Calculated properties

compound  symmetry  case  method  remark  result  experiment
monoclinic Ag2CdSiSe2S2  #5  (1 0 0) slab  the study of adsorption in HSE06 (starting from r2SCAN's structures)  -  adsorption energy E_ads of H at the HSE06 level 1.61 eV  -
tetragonal intermetallic Sc14HfIn  #123  -  r²SCAN  -  principal component of the electric field gradient at the hafnium site 1.12 ×10²¹ V/m²; asymmetry parameter of the electric field gradient at Hf 0.00; magnitude of e²qQ/h at the Hf site 91.2 MHz; highest Hf NQR frequency 19.5 MHz; principal component of the electric field gradient at the indium site 0.11 ×10²¹ V/m²; asymmetry parameter of the electric field gradient at In 0.00  -
monoclinic KSbSeS  #5  -  r2SCAN+rVV10  -  principal component of the electric field gradient at the selenium site 28.5 ×10²¹ V/m²; asymmetry parameter of the electric field gradient at Se 0.83; principal component of the electric field gradient at the sulfur site 12.0 ×10²¹ V/m²; asymmetry parameter of the electric field gradient at S 0.88; magnitude of e²qQ/h at the S site 20.2 MHz; highest S NQR frequency 11.3 MHz  -
orthorhombic Ge2ON2  #44  evaluated at temperature T = 300 K  r²SCAN  -  phonon frequency below which 50% of the heat is carried 88 cm⁻¹; phonon frequency below which 90% of the heat is carried 200 cm⁻¹  -
NbY/a-ZrO2  -  -  r2SCAN with HSE06 band edges  a learned potential made the glass; doubtful  φ_Bp 4.30 eV  -
cubic lead ruthenium oxide (Pb3Ru3O10)  #195  -  r²SCAN  -  volume 13.2 Å³ per atom  -
rhombohedral In3Al2Sb2As3  #160  +2% [1-100] uniaxial strain  r²SCAN  -  lowest q = 0 optical phonon frequency ν_opt (minus sign if imaginary) 30.38 cm⁻¹  -
hexagonal lanthanum manganese copper phosphide (La2Mn3Cu9P7)  #174  -  r²SCAN  -  log-log slope of magnetic moment versus volume 0.39; bulk modulus (K) 113 GPa  -
monoclinic NaMoO3(IO3)  #4  -  r²SCAN  -  density of states effective mass for electrons 3.0 m_e; N_c at 300 K 1.3e+20 cm^-3; energy difference between the first and second conduction bands 0.72 eV; valence-band hole effective mass 1.9 m_e; density of states effective mass of holes 3.0 m_e; effective density of states for holes at T = 300 K 1.3e+20 cm^-3  -
hexagonal hafnium germanide (Hf5Ge3)  #193  hafnium-site lead (8-fold site), substituted fraction x = 1/20  rSCAN  -  mean density of states in a window of roughly ±0.4 eV centred on E_F 0.495 states/eV per atom  -
SrAu2SiS3Se  P1  -  HSE  -  lowest q = 0 optical phonon frequency ν_opt (minus sign if imaginary) 33.08 cm⁻¹  -
HfPd4Au4  I4/mmm  -  PET-OMat-S (machine-learned potential)  -  ΔE_f -0.45 eV/atom  -
triclinic lithium iron nitride (Li4FeN2)  #2  -  r²SCAN  -  average spin moment per Fe atom including induced moments 2.92 μ_B  -
chalcopyrite CuInSe2  I-42d  -  GGA-PBEsol  -  volume 24.1 Å³ per atom  volume = 24.26 Å³/atom (diffraction)
tetragonal HfTiZrNi4Sb4  #82  -  GGA-PBEsol  -  B_0 124 GPa  -
tetragonal RbKH2I4  #97  -  PBEsol0  -  G_Hill 5.38 GPa; isotropic Young's modulus in the Voigt–Reuss–Hill (VRH) scheme 13.78 GPa; ν_VRH 0.281; polycrystalline P-wave velocity 2.170 km s⁻¹; v_t (polycrystal) 1.198 km s⁻¹; Debye characteristic temperature from elastic data 121.4 K  -
LiEuPS4  I41/acd  -  r²SCAN  -  opposite-spin valence band edge below the VBM 2.67 eV; onset of opposite-spin states above the bottom of the conduction band 0.07 eV  -
ZnAl2SnN4  I-4  -  GGA-PBEsol  without LO-TO splitting  ω_max(Γ) 701 cm⁻¹  -
monoclinic Cu3(SeO3)2I2  #12  -  r2SCAN+rVV10 shifted to the HSE06 gap  -  calculated absorption edge offset above E_g 0.31 eV; photon energy at which the direct absorption coefficient reaches 10 μm⁻¹ 2.53 eV; direct optical absorption coefficient α at λ = 589 nm 0.00 per μm; theoretical maximum power conversion efficiency of a 0.5 μm thick solar cell from direct absorption 12.1 %  -
triclinic cesium uranium molybdenum oxide (Cs4U3Mo3O20)  #1  -  r²SCAN  -  second-order elastic constant C44 21.7 GPa; second-order elastic constant C55 11.0 GPa; second-order elastic constant C66 8.4 GPa; second-order elastic constant C14 -0.3 GPa; second-order elastic constant C15 5.4 GPa; second-order elastic constant C16 0.3 GPa  -
triclinic C20H26O16Zn2  #2  -  r2SCAN+rVV10  -  band gap pressure coefficient -76.3 meV/GPa; calculated dE_g/d ln V 1.66 eV; calculated change in the smallest direct energy gap per unit volumetric strain 1.44 eV; bulk modulus (K) 21.8 GPa  -
ZnVP2O7  P21/c  -  HSE  -  maximum absolute site-projected moment within V spheres 2.28 μ_B  -
LiC6  P6/mmm  -  r²SCAN  -  perceptual lightness L* 82; CIELAB a* -13; color parameter b* 35; C* value in CIELAB color space 37  -
cubic intermetallic ScIrCo4  #216  -  PBEsol+DMFT  -  largest long-lived d-shell local moment in the paramagnetic state 0.769 μ_B; instantaneous d-shell moment (maximum over sites) 1.597 μ_B; quasi-particle mass in units of the bare band mass 2.020  -
tetragonal SrMnSbF  #129  -  r2SCAN shifted to the HSE06 gap  -  calculated absorption edge offset above E_g 0.10 eV; photon energy at which the direct absorption coefficient reaches 10 μm⁻¹ 2.45 eV; direct optical absorption coefficient α at λ = 589 nm 4.1 per μm; theoretical maximum power conversion efficiency of a 0.5 μm thick solar cell from direct absorption 28.3 %  -
monoclinic intermetallic Zr2Sn3  #12  -  r²SCAN  -  reflectance at 450 nm 57 %; reflectance at 550 nm 57 %; reflectance at 633 nm 57 %; reflectance at 650 nm 57 %  -
triclinic Y2(SeO3)3  #2  -  r²SCAN  -  B/G 1.85; longitudinal sound velocity 4.32 km s⁻¹; v_t 2.42 km s⁻¹; average speed of sound 2.69 km s⁻¹; Debye temperature 323 K; minimum lattice contribution to the thermal conductivity 0.83 W/(m·K)  -
cubic cesium potassium molybdenum fluoride (Cs2KMoF6)  #225  -  r2SCAN+U and HSE06  -  position of the strongest infrared absorption band 459 cm⁻¹; absolute infrared intensity of the most intense band 1341 km/mol; total intensity of the IR-active modes 1881 km/mol; highest polar longitudinal optical phonon frequency 516 cm⁻¹  -
V2Ti2O7  Fd-3m  -  r²SCAN  doubtful: two programs disagree under PBEsol  maximum local spin moment 1.935 μ_B  -
tetragonal intermetallic Ba3SrMg4  #123  neutral hydrogen at an interstitial site, 32-atom supercell, referenced to the pure elements  WC  doubtful: it includes the strain energy of another functional's geometry  ΔE_f -0.60 eV  -
1T-WS2  #164  -  r2SCAN+rVV10  -  mean density of states in a window of roughly ±0.2 eV centred on E_F 0.372 states/eV per atom; ⟨v_F⟩ 4.514 10⁵ m/s; G_Hill 37.46 GPa; isotropic Young's modulus in the Voigt–Reuss–Hill (VRH) scheme 90.68 GPa; energy relative to the 2H phase 315.7 meV per atom; ν_VRH 0.210  WS2 (P63/mmc): Young's modulus = 302.4 GPa (monolayer)
orthorhombic intermetallic WRuIrCo  #47  -  RPA@r2SCAN  -  ΔE_f -0.11 eV/atom  -